We ran PET-OMAD-S (machine-learned potential) on Mg2Zn2Se3Te [C2] and found that its mean atomic volume is 25.7 Å3/atom.

When CoIrPt14 [Amm2] is calculated with r2SCAN, the Co 3d contribution to N(EF) in states per eV per Co atom is 1.12, the Ir 5d contribution to N(EF) in states per eV per Ir atom is 1.77 and the Pt 5d contribution to N(EF) in states per eV per Pt atom is 1.31.

When Ni4RuGa5 [P4/mmm] is calculated with r2SCAN, the number of 4p electrons per gallium atom in filled states is 2.3 and the band center ε_4p − EF of occupied Ga states is -4.68 eV.

We ran r²SCAN+D3(BJ) on TaMo3Se6Te2 [Cm] (-2% strain applied along the [100] axis) and found that its mean atomic volume is 21.7 Å3/atom.

When Cu3Au-type MnNi3 is calculated with r2SCAN, the heat of formation is -0.20 eV atom⁻¹.

We ran WC on Ti2W3O12 [Pbcn] and found that its magnetization M is 0.09 μ_B/atom.

When HfSiO4 [I4_1/amd] (-0.5% strain applied along the [001] axis) is calculated with MACE-MPA-0 (machine-learned potential), the mean atomic volume is 11.0 Å3/atom. When unstrained HfSiO4 (I41/amd) is measured, the volume is 10.73 Å³/atom (diffraction).

We ran rVV10 on ordered MoSe1.5Te0.5 [P-6m2] and found that its lowest optical-branch frequency at the BZ center (negative for an imaginary mode) is 15.81 cm-1.

When Ta3MnGa2C2 [P3m1] is calculated with r²SCAN + spin-orbit coupling, the magnetocrystalline anisotropy constant is 0.31 MJ/m³, the magneto-crystalline anisotropy energy E_MCA is 0.21 meV per magnetic atom, the magnetocrystalline anisotropy field μ₀H_A is 2.5 T, the magnetic hardness parameter κ is 1.97, the theoretical (BH)_max is 20 kJ/m³ and the spin magnetisation is 0.32 T.

We ran PBEsol on MgRuO4 [Pnc2] (ε_biax = +0.8% in the (001) plane) and found that its lowest optical-branch frequency at the BZ center (negative for an imaginary mode) is 156.8 cm-1.

We ran r2SCAN on LiPbRu2O8 [C2/m] and found that its mean atoms-in-molecules (AIM) charge on Li is 0.92 e, its mean atoms-in-molecules (AIM) charge on Pb is 1.58 e, its mean atoms-in-molecules (AIM) charge on Ru is 2.19 e and its mean atoms-in-molecules (AIM) charge on O is -0.86 e.

We ran r2SCAN on melilite-type Ca2ZnGe2O7 (remark: has imaginary modes; without LO-TO splitting) and found that its highest Γ-point phonon frequency is 858 cm-1.

When La6MgIn5 [Cmmm] is calculated with r2SCAN, the single-crystal elastic constant C11 is 93.3 GPa, the single-crystal elastic constant C12 is 12.3 GPa, the single-crystal elastic constant C13 is 42.1 GPa, the single-crystal elastic constant C22 is 91.3 GPa, the single-crystal elastic constant C23 is 40.5 GPa and the single-crystal elastic constant C33 is 62.0 GPa.

We ran r2SCAN on Sc4NiRh3 [P4/mmm] and found that its mean atoms-in-molecules (AIM) charge on Sc is 1.55 e, its mean atoms-in-molecules (AIM) charge on Ni is -1.42 e and its mean atoms-in-molecules (AIM) charge on Rh is -1.60 e.

We ran r²SCAN, against HSE06's band edges on selenium substituting for sulfur in 2H beta-CuSCN and found that its energy of the defect's acceptor level (E_VBM = 0) is 2.21 eV and its energy separation between the deepest defect level and the nearest band edge is 0.99 eV.

When Rb2CdPu3O12 [P-1] is calculated with r²SCAN+U, the saturation magnetisation μ_0M_s is 0.071 T.

When AgAlCl4 [I-4] is calculated with SG4, the static relative permittivity is 4.7.

When Cs3Cu3As2 [R-3m] is calculated with PET-OMat-S (machine-learned potential), the arithmetic mean of the Voigt and Reuss shear moduli is 4.83 GPa, the E_VRH is 13.37 GPa, the C11 is 27.95 GPa, the C12 is 9.86 GPa, the C13 is 15.91 GPa and the C33 is 38.85 GPa.

When As2Se3 [C2/m] is calculated with DD-r²SCANH with spin-orbit coupling, the calculated band-gap energy is 0.94 eV. In the lab, As2Se3 (amorphous) shows an optical gap of 1.76 eV (Tauc plot).

When ScP2O2N3 [P2_1/c] is calculated with r2SCAN, the mean atomic volume is 10.6 Å3/atom.

We ran HSE06 on Ti2Se [Pnnm] and found that its calculated band-gap energy is 0.00 eV.

We ran r²SCAN+rVV10 on ordered Ba0.8Ca0.2Te [R-3m] (at T = 600 K) and found that its 100 × F_cubic/F_harmonic at classical thermal displacements is 30, its 4ph percentage of the scattering rate of heat-carrying modes is 20 and its percentage contribution of tunneling to thermal conductivity is 12.

When the (110) surface of GdO2 [C2/m] (ending in O over Gd, from the bulk band edges) is calculated with r2SCAN, the surface IP is 5.02 eV.

When MgGa2SiN4 [I-42m] is calculated with r2SCAN, the NLO coefficient d_powder is 2.86 pm/V, the largest second-harmonic generation d coefficient for all-parallel polarisations is 3.91 pm/V and the Miller coefficient is 0.053 pm/V.